zircon (ZrSiO₄), Zr-on-Si antisite (ZrSi), under the most favorable growth conditions for the defect
functional: r²SCAN with HSE06 band edges
formation energy with Fermi level at valence band top (charge 0): 2.97 eV
formation energy with Fermi level at valence band top (charge -2): 16.50 eV

Bi₃Pd on top of a-Al₂O₃
functional: r²SCAN with HSE06 band edges
remark: a learned potential made the glass; doubtful
hole barrier: 3.992 eV

Mg₂BaSi₂ (P4/nmm, No. 129)
functional: r2SCAN meta-GGA
volume: 24 Å³ per atom
measured: Mg2BaSi2 (I4/mmm): volume 23.98 Å³/atom (diffraction)

zirconium diselenide (I4/m, No. 87)
functional: r²SCAN+rVV10
electron mass (in the ab plane): 4.7 m_e
electron mass (along c): 0.26 m_e

Cu3AsSe4 (I-42m)
functional: r²SCAN+SOC
remark: The undoped crystal's own electrons and holes change the coefficient by 10 μV/K or more up to 10²¹ per cm³ at 300 K, up to 10²¹ at 600 K and up to 10²¹ at 900 K, and the second set's often at heavier doping and lower temperature too. Those values hang on the overlap, and on giving electrons and holes the same relaxation time. r2SCAN can close a real gap. HSE06 gives these bands no gap
undoped conductivity over relaxation time (300 K): 64 ×10¹⁸ per Ω m s
undoped conductivity over relaxation time (600 K): 67 ×10¹⁸ per Ω m s
undoped conductivity over relaxation time (900 K): 73 ×10¹⁸ per Ω m s

Sc₄TeSe₂ (Cmcm, No. 63)
functional: r2SCAN meta-GGA
remark: metallic, and in good metals electrons carry most of the heat
bulk over shear modulus: 2.49
longitudinal sound speed: 4.94 km/s
transverse sound speed: 2.53 km/s
mean sound speed: 2.83 km/s
Debye temperature: 300 K
minimum lattice thermal conductivity: 0.70 W/(m K)

NASICON-type BaZr₄P₆O₂₄, O 1s core level
functional: HSE06 hybrid DFT
binding energy from the valence band top: 527.45 eV

Au5Zn5Al (P-1)
functional: r2SCAN meta-GGA
resistivity times mean free path along worst axis: 18.9 ×10⁻¹⁶ Ω m²

Mg2Ga2Te5 (P-3m1), at 300 K
functional: r²SCAN+rVV10
lattice thermal conductivity: 2.8 W/(m K)
isotopically pure lattice thermal conductivity: 2.9 W/(m K)
lattice thermal conductivity in 100 nm grains: 2.0 W/(m K)
lattice thermal diffusivity: 2.1 mm²/s
isochoric heat capacity: 1.34 MJ/(m³ K)
heat capacity weighted anharmonic linewidth percent of frequency: 2.7

Cs3GaO3 (C2/m)
functional: r2SCAN meta-GGA
volume: 23 Å³ per atom

ReTb₂C₂ (Pnma, No. 62)
functional: r2SCAN meta-GGA
bulk modulus: 130 GPa

Sr3Ag2Fe2O5S2 (I4/mmm)
functional: r2SCAN meta-GGA
calculated band gap: 1.8 eV